Simulation summary

Formula  Symmetry  System  observed  Method  Remark  Result
ScCoGa3  Pm-3m  -  -  r²SCAN  -  quadrupole coupling size (Co) 33.0 MHz; highest NQR line (Co) 7.06 MHz
a-Hf0.6La0.4O1.8 gate dielectric on 4H-SiC  -  -  -  r²SCAN  a learned potential made the glass  insulator density 7.774 g/cm³; insulator's optical permittivity 4.109
Ca3AsCl3  Pm-3m, no. 221  holes  -  HSE06 + spin-orbit coupling  -  highest power factor over relaxation time (300 K) 5.3 ×10¹⁰ W/(m K² s); highest power factor over relaxation time (600 K) 19 ×10¹⁰ W/(m K² s); highest power factor over relaxation time (900 K) 37 ×10¹⁰ W/(m K² s)
Sr3Ge2O7  I4/mmm  -  -  r²SCAN  -  density 5.897 g/cm³; mean distance to the nearest neighbour 2.071 Å; lattice constant a 3.829 Å; lattice constant c 19.98 Å; mean distance from the Ge site to its 6 nearest neighbours 1.911 Å
Cs2ThO3  Cmcm  -  -  r2SCAN+rVV10  -  shear modulus 12 GPa; Young's modulus 32 GPa
RuOsTe4  P2/m  -  -  r²SCAN  -  electron mass (along [101]) 0.36 m_e; electron mass (along b) 1.1 m_e; electron mass (at 11° from [10−1]) 4.9 m_e
Rb4Cd4O2Se3S  P1, no. 1  -  -  HSE06  -  mean distance from S to its 3 nearest neighbours 2.612 Å
TbPdAs  Pnma, no. 62  -  -  r²SCAN  -  electrons per atom (filled shells, Tb 5d) 2.1; band centre from the Fermi level (filled shells, Tb 5d) -3.25 eV; electrons per atom (filled shells, Pd 4d) 9.3; band centre from the Fermi level (filled shells, Pd 4d) -3.49 eV; electrons per atom (filled shells, As 4s) 1.5; band centre from the Fermi level (filled shells, As 4s) -11.87 eV
Sc3PdAl3Si2  P-62m, no. 189  (10-10) facet, 22.8 Å thick film  -  HSE06  -  calculated band gap 0.00 eV
TiAgF6  P-1, no. 2  -  volume = 14.10 Å³/atom (diffraction)  HSE06  -  volume 15.7 Å³/atom
LaMgInBi3  P21/m, no. 11  -  -  r2SCAN+rVV10  -  plasma frequency 3.26 eV; rms Fermi velocity 7.18 ×10⁵ m/s; resistivity times mean free path 36.6 ×10⁻¹⁶ Ω m²; lowest plasma frequency 1.33 eV; highest plasma frequency 5.07 eV; resistivity times mean free path along best axis 17.1 ×10⁻¹⁶ Ω m²
AgVO(AsO4)  C2/c, no. 15  -  -  r2SCAN+U  -  bulk modulus 118 GPa
Ta2Zn4N  P312, no. 149  -  -  r²SCAN  -  volume 13.6 Å³/atom
SrLa2Te4  I-42d, no. 122  -  -  HSE06  -  calculated least direct gap 1.92 eV; density 6.27 g/cm³; energy above competing phases 7 meV/atom
diamond cubic Si  Fd-3m  As on Si's site next to a vacancy of Si  -  r²SCAN  -  binding energy (positive if they attract) (As_Si(+1) + v_Si(0) → As_Si–v_Si(+1)) 0.96 eV; binding energy (positive if they attract) (As_Si(+1) + v_Si(-1) → As_Si–v_Si(0)) 1.36 eV
Ga2Se2Te  I41md, no. 109  +1% (100) biaxial strain  unstrained Ga2Se2Te (I41md): volume = 28.26 Å³/atom (diffraction)  MS2  -  volume 29.5 Å³/atom